{"compound": "Nb2V3N5", "space_group": "P-6m2", "method": "PET-OMat-S (machine-learned potential)", "remark": "without LO-TO splitting", "highest-frequency Γ mode without LO–TO splitting [1/cm]": 655}
{"compound": "Ca5Ag3", "space_group": "I4/mcm", "method": "r²SCAN", "remark": "has imaginary modes; without LO-TO splitting", "highest-frequency Γ mode without LO–TO splitting [1/cm]": 188}
{"compound": "TaNbCN", "space_group": "Pmma", "method": "GGA-PBEsol", "remark": "without LO-TO splitting", "highest-frequency Γ mode without LO–TO splitting [1/cm]": 775}
{"compound": "RbTlSiS3", "space_group": "C2/m", "method": "r²SCAN+rVV10", "remark": "without LO-TO splitting", "highest-frequency Γ mode without LO–TO splitting [1/cm]": 574}
{"compound": "CaPO3", "space_group": "P21/c", "method": "r²SCAN", "remark": "without LO-TO splitting", "highest-frequency Γ mode without LO–TO splitting [1/cm]": 1124}
{"compound": "AuZn4", "space_group": "I4/mmm", "method": "GGA-PBEsol", "remark": "without LO-TO splitting", "highest-frequency Γ mode without LO–TO splitting [1/cm]": 192}
{"compound": "Cs2CaThTe4", "space_group": "P2/m", "method": "r²SCAN+rVV10", "remark": "without LO-TO splitting", "highest-frequency Γ mode without LO–TO splitting [1/cm]": 180}
{"compound": "Sr2CuInO3S", "space_group": "P4/nmm", "system": "-0.8% biaxial strain parallel to (001)", "method": "r²SCAN", "remark": "without LO-TO splitting", "highest-frequency Γ mode without LO–TO splitting [1/cm]": 678}
{"compound": "copper monoxide (CuO)", "space_group": "P42/mmc", "experiment": "CuO (monoclinic (tenorite), C2/c): highest zone-centre phonon = 625 cm⁻¹ (powder, 300 K, Raman spectroscopy)", "method": "r²SCAN", "remark": "without LO-TO splitting", "highest-frequency Γ mode without LO–TO splitting [1/cm]": 616}
{"compound": "Zr3Cu2", "space_group": "I4/mmm", "method": "HSE06", "remark": "without LO-TO splitting", "highest-frequency Γ mode without LO–TO splitting [1/cm]": 221}
{"compound": "SrV4O10", "space_group": "P-1", "method": "r²SCAN+U", "remark": "without LO-TO splitting", "highest-frequency Γ mode without LO–TO splitting [1/cm]": 1030}
{"compound": "Hg5ZnS2Te4", "space_group": "P3m1", "method": "GGA-PBEsol", "remark": "without LO-TO splitting", "highest-frequency Γ mode without LO–TO splitting [1/cm]": 293}
{"compound": "LiYMo3O8", "space_group": "P3m1", "method": "r²SCAN+U", "remark": "without LO-TO splitting", "highest-frequency Γ mode without LO–TO splitting [1/cm]": 784}
{"compound": "strontium dioxide (SrO2)", "space_group": "Pnma", "experiment": "SrO2 (I4/mmm): highest zone-centre phonon = 865 cm⁻¹ (powder, Raman)", "method": "r²SCAN", "remark": "has imaginary modes; without LO-TO splitting", "highest-frequency Γ mode without LO–TO splitting [1/cm]": 884}
{"compound": "Ba4Hf3RuO12", "space_group": "P4/mmm", "method": "SevenNet-l3i5 (machine-learned potential)", "remark": "without LO-TO splitting", "highest-frequency Γ mode without LO–TO splitting [1/cm]": 688}
{"compound": "4Hb-tantalum disulphide", "system": "-2.25% biaxial strain parallel to (11-20)", "experiment": "unstrained TaS2 (2H, P63/mmc): highest zone-centre phonon = 400 cm⁻¹ (Raman spectroscopy)", "method": "rVV10", "remark": "without LO-TO splitting", "highest-frequency Γ mode without LO–TO splitting [1/cm]": 384}
{"compound": "ordered In0.6Al0.4P0.4As0.6", "space_group": "Imm2", "system": "+3% shear deformation between [100] and [001]", "method": "r²SCAN", "remark": "without LO-TO splitting", "highest-frequency Γ mode without LO–TO splitting [1/cm]": 400}
{"compound": "Ti2CoSb", "space_group": "P21/m", "method": "GGA-PBEsol", "remark": "without LO-TO splitting", "highest-frequency Γ mode without LO–TO splitting [1/cm]": 277}
{"compound": "Hg2Cd3S4Se", "space_group": "R3m", "method": "Stillinger-Weber (force field)", "remark": "without LO-TO splitting", "highest-frequency Γ mode without LO–TO splitting [1/cm]": 375}
{"compound": "Nb4VCrC2N4", "space_group": "Cm", "system": "-1.5% biaxial strain parallel to (100)", "method": "r²SCAN", "remark": "without LO-TO splitting", "highest-frequency Γ mode without LO–TO splitting [1/cm]": 726}
{"compound": "Ba3YMnS6", "space_group": "R-3c", "method": "r²SCAN+rVV10", "remark": "has imaginary modes; without LO-TO splitting", "highest-frequency Γ mode without LO–TO splitting [1/cm]": 309}
{"compound": "Hg3BiI3", "space_group": "Pm", "method": "GGA-PBEsol", "remark": "without LO-TO splitting", "highest-frequency Γ mode without LO–TO splitting [1/cm]": 155}
{"compound": "BaAg2SnS2Se2", "space_group": "C2", "method": "GGA-PBEsol", "remark": "without LO-TO splitting", "highest-frequency Γ mode without LO–TO splitting [1/cm]": 332}
{"compound": "nickel monoaluminide (NiAl)", "space_group": "Pmmn", "method": "GGA-PBEsol", "remark": "without LO-TO splitting", "highest-frequency Γ mode without LO–TO splitting [1/cm]": 362}
{"compound": "skutterudite Co2Ge3S3", "method": "r²SCAN", "remark": "without LO-TO splitting", "highest-frequency Γ mode without LO–TO splitting [1/cm]": 384}
{"compound": "CsRb2TcO4", "space_group": "I-4", "method": "GGA-PBEsol", "remark": "without LO-TO splitting", "highest-frequency Γ mode without LO–TO splitting [1/cm]": 792}
{"compound": "TlMnCl3", "space_group": "Pnma", "method": "r²SCAN+U", "remark": "without LO-TO splitting", "highest-frequency Γ mode without LO–TO splitting [1/cm]": 289}
{"compound": "MgSiPSb", "space_group": "I212121", "method": "BEEF-vdW", "remark": "without LO-TO splitting", "highest-frequency Γ mode without LO–TO splitting [1/cm]": 412}
{"compound": "KNaTa2O6", "space_group": "Fm-3m", "method": "GGA-PBEsol", "remark": "without LO-TO splitting", "highest-frequency Γ mode without LO–TO splitting [1/cm]": 945}
{"compound": "NbCoRuSi2", "space_group": "I-4m2", "system": "lattice parameters set to NbCoNiSi2 values", "method": "r²SCAN", "remark": "without LO-TO splitting", "highest-frequency Γ mode without LO–TO splitting [1/cm]": 598}
{"compound": "KBaSrO6At", "space_group": "F-43m", "method": "PET-MAD-S 1.6 (machine-learned potential)", "remark": "without LO-TO splitting", "highest-frequency Γ mode without LO–TO splitting [1/cm]": 722}
{"compound": "ordered BeCdSe1.5Te0.5", "space_group": "Pm", "method": "SG4", "remark": "without LO-TO splitting", "highest-frequency Γ mode without LO–TO splitting [1/cm]": 489}